With DFT (PBEsol), we obtain for Be2TeSe (space group P-4m2, tetragonal) a low-frequency dielectric constant of 8.3. With DFT (r2SCAN), we obtain for KAlF4 (space group Cmcm) a low-frequency dielectric constant of 4.9. With DFT (PBEsol), we obtain for Cs2ClBr (space group P4/mmm, tetragonal) (biaxial ε_∥ = +1.5%, (001) plane) a low-frequency dielectric constant of 10.1. With DFT (PBEsol), we obtain for RbN3 (rubidium azide) (space group R-3m, rhombohedral) a low-frequency dielectric constant of 4.5. Calculations on ZnBeSe2 (space group I-42d, tetragonal) with DFT (PBE) yield a low-frequency dielectric constant of 9.4. Calculations on spinel CdY2Se4 with r2SCAN+rVV10 yield a low-frequency dielectric constant of 13.5. As measured, AlAs (F-43m) has a static permittivity of 10.06 (300 K, derived from the measured refractive index). With DFT (PBE), we obtain for wurtzite aluminum arsenide (space group P6_3mc, hexagonal) a low-frequency dielectric constant of 11.5. Calculations on Te4S5 (space group P1, triclinic) with DFT (PBEsol) (remark: doubtful) yield a low-frequency dielectric constant of 24.0. Calculations on Ga2Ca2O5 (space group Ima2, orthorhombic) with DFT (r2SCAN) yield a low-frequency dielectric constant of 13.5. With HSE06+D3, we obtain for CaZn2P2 (space group P-3m1) a low-frequency dielectric constant of 15.3. With r2SCAN+rVV10, we obtain for VO2(OH) (metavanadic acid) (space group C2, monoclinic) a low-frequency dielectric constant of 69.7. When AgI (sphalerite, F-43m) is measured, the static permittivity is 10. With DFT (r2SCAN), we obtain for AgI (space group R3m) a low-frequency dielectric constant of 11.9. In experiments on unstrained BaF2 (fluorite, Fm-3m), the static permittivity is 7.32 (298 K). With DFT (PBE), we obtain for fluorite-type barium fluoride (biaxial ε_∥ = -2%, (110) plane) a low-frequency dielectric constant of 7.9. Calculations on Ca2LiSiN3 (space group C2/c, monoclinic) with DFT (r2SCAN) yield a low-frequency dielectric constant of 19.4. Calculations on MgTl2F4 (space group I4/mmm, tetragonal) with DFT (r2SCAN) yield a low-frequency dielectric constant of 28.5. Calculations on ThNI (thorium nitride iodide) (space group P4/nmm, tetragonal) with r2SCAN+D4 yield a low-frequency dielectric constant of 16.8. With DFT (PBE), we obtain for K2NaAlAsP (space group Ima2) a low-frequency dielectric constant of 12.0. With DFT (r2SCAN), we obtain for YAc2ScO6 (space group R3) a low-frequency dielectric constant of 33.7. As measured, GaN (P63mc) has a static permittivity of 8.9 (300 K). With DFT (PBE), we obtain for wurtzite gallium nitride a low-frequency dielectric constant of 10.9. With DFT (r2SCAN), we obtain for ZnNa2SiS4 (space group I-4, tetragonal) a low-frequency dielectric constant of 8.4. With r2SCAN+rVV10, we obtain for W2ScLuN6 (space group Pc, monoclinic) a low-frequency dielectric constant of 64.0. With DFT (r2SCAN), we obtain for HgLiB3O6 (space group P2_1/c, monoclinic) a low-frequency dielectric constant of 5.2. With DFT (r2SCAN), we obtain for AsPO4 (space group P21) a low-frequency dielectric constant of 20.3. Calculations on cubic perovskite HgCsF3 (space group Pm-3m, cubic) with DFT (PBEsol) yield a low-frequency dielectric constant of 16.0. Calculations on AlNaSiTe4 (space group I222, orthorhombic) with r2SCAN+rVV10 yield a low-frequency dielectric constant of 11.9. Calculations on NaVF6 (space group P312) with DFT (r2SCAN) yield a low-frequency dielectric constant of 5.1. Experimentally, SrClF (P4/nmm) has a static permittivity of 7 (along c). With DFT (r2SCAN), we obtain for SrClF (strontium fluorochloride) (space group Pnma, orthorhombic) a low-frequency dielectric constant of 10.1. Calculations on Ce2ZrO6 (space group P-3m1) with DFT (r2SCAN) yield a low-frequency dielectric constant of 55.7. Calculations on InAlPAs (space group Pmm2) (at 0.5 GPa) with DFT (PBE) (remark: doubtful) yield a low-frequency dielectric constant of 13.3. With DFT (PBE), we obtain for In2ScN3 (space group P-3m1) (remark: doubtful) a low-frequency dielectric constant of 46.0. With DFT (PBE), we obtain for corundum-type In2O3 (space group R-3c) (remark: doubtful) a low-frequency dielectric constant of 13.7. With DFT (r2SCAN), we obtain for HfMgF6 (space group R-3, rhombohedral) a low-frequency dielectric constant of 5.3.